Experimental results

| composition | cell volume V, experimental |
|---|---|
| AgH5C4N2 (P21/c, Z = 4, 150 K, diffraction) | 500.1 Å³, or 10.42 Å³ per atom |
| ZnCu2GeSe4 (I-42m, Z = 2, diffraction) | 347.7 Å³, or 21.73 Å³ per atom |
| K2CeN6O18 (P21/c, Z = 2, 293 K, diffraction) | 700.9 Å³, or 12.98 Å³ per atom |
| C5Br4 (Pbcn, Z = 8, 100 K, diffraction) | 1472 Å³, or 20.44 Å³ per atom |
| CoMoH8C2N2O4 (P21/c, Z = 4, 293 K, diffraction) | 694 Å³, or 9.64 Å³ per atom |
| Na2TeO4 (Pbcn, 28 atoms per cell, diffraction) | 370 Å³, or 13.22 Å³ per atom |
| CsOsC3Cl3O3 (P21/c, 44 atoms per cell, diffraction) | 1004 Å³, or 22.81 Å³ per atom |
| NaTi2(PO4)3 (R-3c, hexagonal axes, Z = 6) | 1363 Å³, or 12.62 Å³ per atom |
| LaP (rock-salt, Fm-3m, Z = 4) | 217.1 Å³, or 27.14 Å³ per atom |
| CdAl2Se4 (spinel, Fd-3m, Z = 8, high-pressure phase, made at 4.5 GPa and 400 C) | 1249 Å³, or 22.31 Å³ per atom |
| Cd2Nb2O7 (pyrochlore, Fd-3m, Z = 8, 298 K, cubic phase) | 1116 Å³, or 12.68 Å³ per atom |
| EuMg2 (P63/mmc, Z = 4, diffraction) | 367.1 Å³, or 30.59 Å³ per atom |
| Na (cI2, Im-3m, 2 atoms per cell) | 79.01 Å³, or 39.50 Å³ per atom |
| Be3P2 (Ia-3, 80 atoms per cell) | 1030 Å³, or 12.88 Å³ per atom |
| Ti (beta, bcc (W type), Im-3m, 2 atoms per cell, above 900 C) | 36.15 Å³, or 18.07 Å³ per atom |
| LaPdIn (Fe2P type, P-62m, Z = 3) | 213.9 Å³, or 23.77 Å³ per atom |